Calculated properties

Q: What does r²SCAN give for NaMgF3 (space group I4/mcm)?
A: The formation energy is -3.49 eV atom⁻¹.
As measured, NaMgF3 (Pnma) has a formation enthalpy of -1702 kJ/mol, or -3.527 eV/atom (powder, 298 K, precipitation calorimetry).

Q: What does r²SCAN give for Bi4Si9O24 (space group P-6)?
A: The formation energy is -2.57 eV atom⁻¹.

Q: What does r²SCAN give for tetragonal Li2HgS2 (space group P-4m2, #115)?
A: The formation energy is -0.96 eV atom⁻¹.

Task: estimate the r²SCAN result for orthorhombic CrCoNi3B5 (space group Amm2, #38).
Answer: formation energy -0.28 eV atom⁻¹

Q: What does r²SCAN give for hexagonal YAl2C2 (space group P63/mmc, #194)?
A: The formation energy is -0.43 eV atom⁻¹.

Task: estimate the r2SCAN+rVV10 result for monoclinic SbTe3 (space group C2, #5).
Answer: formation energy -0.05 eV atom⁻¹

Task: estimate the r2SCANh result for tetragonal Y2TiWO8 (space group I-4, #82).
Answer: formation energy -3.33 eV atom⁻¹

Q: What does r2SCAN+U give for hexagonal MnPCl7 (space group P63, #173)?
A: The formation energy is -1.03 eV atom⁻¹.